Reported measurements

formula, source, Néel temperature [K]
"ErTiSi (P4/nmm, of the Er moments, for Er)", experimental, 50
"Fe2TeO6 (P42/mnm, roughly, from magnetisation and heat capacity, on a polycrystal)", experimental, 210